Simulation summary

Within r²SCAN+U, Fe8Ni3O18Te [No. 143] (remark: the magnetic order is undecided) is found to have a largest atomic magnetic moment of 3.91 Bohr magnetons, a magnetisation μ0M of 0.08 T and an energy gain of the FM state over the most stable alternative spin configuration of -186 meV per magnetic atom.
CaMnBeP2 [P21/c] was studied in r2SCAN meta-GGA, where its largest atomic magnetic moment equals 3.71 Bohr magnetons, its magnetisation μ0M equals 0.00 T and its energy gain of the FM state over the most stable alternative spin configuration equals -308 meV per magnetic atom.
C2Ce4Cl5 [No. 71] was studied in r2SCAN meta-GGA (remark: the magnetic order is undecided), where its largest atomic magnetic moment equals 0.98 Bohr magnetons, its magnetisation μ0M equals 0.02 T, its magnitude of the spin polarisation of the Fermi-level density of states equals 29 % and its energy gain of the FM state over the most stable alternative spin configuration equals -4 meV per magnetic atom.
LaNiO6RuSr [No. 7] was studied in r²SCAN+rVV10, where its largest atomic magnetic moment equals 1.61 Bohr magnetons, its magnetisation μ0M equals 0.00 T and its energy gain of the FM state over the most stable alternative spin configuration equals -22 meV per magnetic atom.
CaFe4O12V2 [No. 194] was studied in r²SCAN+U, where its largest atomic magnetic moment equals 3.81 Bohr magnetons, its magnetisation μ0M equals 0.00 T and its energy gain of the FM state over the most stable alternative spin configuration equals -220 meV per magnetic atom.
Within r²SCAN+rVV10, CuRuO5 [P2/m] is found to have a largest atomic magnetic moment of 1.16 Bohr magnetons, a magnetisation μ0M of 0.00 T and a magnitude of the spin polarisation of the Fermi-level density of states of 0.00 %.
Within r²SCAN+rVV10, MnC4N4H20Te2 [P-1] is found to have a largest atomic magnetic moment of 4.23 Bohr magnetons, a magnetisation μ0M of 0.00 T and an energy gain of the FM state over the most stable alternative spin configuration of -2 meV per magnetic atom.
Within r²SCAN+U, F10Fe3Mn [No. 13] is found to have a largest atomic magnetic moment of 4.10 Bohr magnetons, a magnetisation μ0M of 0.00 T and an energy gain of the FM state over the most stable alternative spin configuration of -82 meV per magnetic atom.
When InO6OsSr2 (P21/c) is measured, the ordered moment is 1.77 μB (powder, for Os, neutron diffraction). double perovskite InO6OsSr2 was studied in r2SCAN meta-GGA, where its largest atomic magnetic moment equals 1.38 Bohr magnetons, its magnetisation μ0M equals 0.00 T and its energy gain of the FM state over the most stable alternative spin configuration equals -16 meV per magnetic atom.
Within r2SCAN meta-GGA, Hg7Cd16OsSe16S8 [P1] is found to have a largest atomic magnetic moment of 0.85 Bohr magnetons, a magnetisation μ0M of 0.00 T, a magnitude of the spin polarisation of the Fermi-level density of states of 0.00 % and an energy gain of the FM state over the most stable alternative spin configuration of -9 meV per magnetic atom.
Cl6NiV [No. 146] was studied in r²SCAN+U (remark: the magnetic order is undecided), where its largest atomic magnetic moment equals 1.66 Bohr magnetons, its magnetisation μ0M equals 0.06 T and its energy gain of the FM state over the most stable alternative spin configuration equals -8 meV per magnetic atom.
vanadium(III) oxyfluoride (VOF) [No. 31] was studied in r²SCAN+U, where its largest atomic magnetic moment equals 1.54 Bohr magnetons, its magnetisation μ0M equals 0.71 T and its energy gain of the FM state over the most stable alternative spin configuration equals 22 meV per magnetic atom.
Within r2SCAN meta-GGA, Fe6SiSn2 [No. 189] is found to have a largest atomic magnetic moment of 2.62 Bohr magnetons, a magnetisation μ0M of 1.27 T, a magnitude of the spin polarisation of the Fermi-level density of states of 33 % and an energy gain of the FM state over the most stable alternative spin configuration of 8 meV per magnetic atom.
Within r2SCAN meta-GGA, AlCoFe6 [No. 123] is found to have a largest atomic magnetic moment of 2.80 Bohr magnetons, a magnetisation μ0M of 2.16 T, a magnitude of the spin polarisation of the Fermi-level density of states of 23 % and an energy gain of the FM state over the most stable alternative spin configuration of 165 meV per magnetic atom.
Ru2IrO6 [P21/c] was studied in r2SCAN meta-GGA, where its largest atomic magnetic moment equals 0.74 Bohr magnetons, its magnetisation μ0M equals 0.00 T, its magnitude of the spin polarisation of the Fermi-level density of states equals 0.00 % and its energy gain of the FM state over the most stable alternative spin configuration equals -27.2 meV per magnetic atom.
K2LiFeO3 [Cmme] was studied in r2SCAN meta-GGA, where its largest atomic magnetic moment equals 3.50 Bohr magnetons, its magnetisation μ0M equals 0.00 T and its energy gain of the FM state over the most stable alternative spin configuration equals -257 meV per magnetic atom.
KLa2Mn2O7 [No. 139] was studied in r2SCAN meta-GGA (remark: the magnetic order is undecided), where its largest atomic magnetic moment equals 2.91 Bohr magnetons, its magnetisation μ0M equals 0.00 T, its magnitude of the spin polarisation of the Fermi-level density of states equals 0.00 % and its energy gain of the FM state over the most stable alternative spin configuration equals 0.0 meV per magnetic atom.
Within r²SCAN+U+rVV10, Bi2NiHfO6 [P-1] is found to have a largest atomic magnetic moment of 1.66 Bohr magnetons, a magnetisation μ0M of 0.00 T and an energy gain of the FM state over the most stable alternative spin configuration of -58 meV per magnetic atom.
Within r2SCAN meta-GGA, CrMoO4 [No. 65] is found to have a largest atomic magnetic moment of 2.33 Bohr magnetons, a magnetisation μ0M of 0.00 T and an energy gain of the FM state over the most stable alternative spin configuration of -32 meV per magnetic atom.
Within r²SCAN+rVV10, BiSc2F3 [Cmcm] (remark: the magnetic order is undecided) is found to have a largest atomic magnetic moment of 0.08 Bohr magnetons, a magnetisation μ0M of 0.01 T and a magnitude of the spin polarisation of the Fermi-level density of states of 61 %.
CoPTa [No. 62] was studied in r2SCAN meta-GGA, where its largest atomic magnetic moment equals 0.71 Bohr magnetons, its magnetisation μ0M equals 0.23 T, its magnitude of the spin polarisation of the Fermi-level density of states equals 13 % and its energy gain of the FM state over the most stable alternative spin configuration equals 16 meV per magnetic atom.
Fe2Be [I4/mcm] was studied in r2SCAN meta-GGA, where its largest atomic magnetic moment equals 2.67 Bohr magnetons, its magnetisation μ0M equals 1.87 T, its magnitude of the spin polarisation of the Fermi-level density of states equals 34 % and its energy gain of the FM state over the most stable alternative spin configuration equals 178 meV per magnetic atom.
AgAs2MnO7 [No. 5] was studied in r²SCAN+U (remark: the magnetic order is undecided), where its largest atomic magnetic moment equals 3.48 Bohr magnetons, its magnetisation μ0M equals 0.00 T and its energy gain of the FM state over the most stable alternative spin configuration equals -1 meV per magnetic atom.
Within r2SCAN meta-GGA, HgMnPd [No. 11] is found to have a largest atomic magnetic moment of 4.16 Bohr magnetons, a magnetisation μ0M of 0.00 T, a magnitude of the spin polarisation of the Fermi-level density of states of 0.00 % and an energy gain of the FM state over the most stable alternative spin configuration of -48.2 meV per magnetic atom.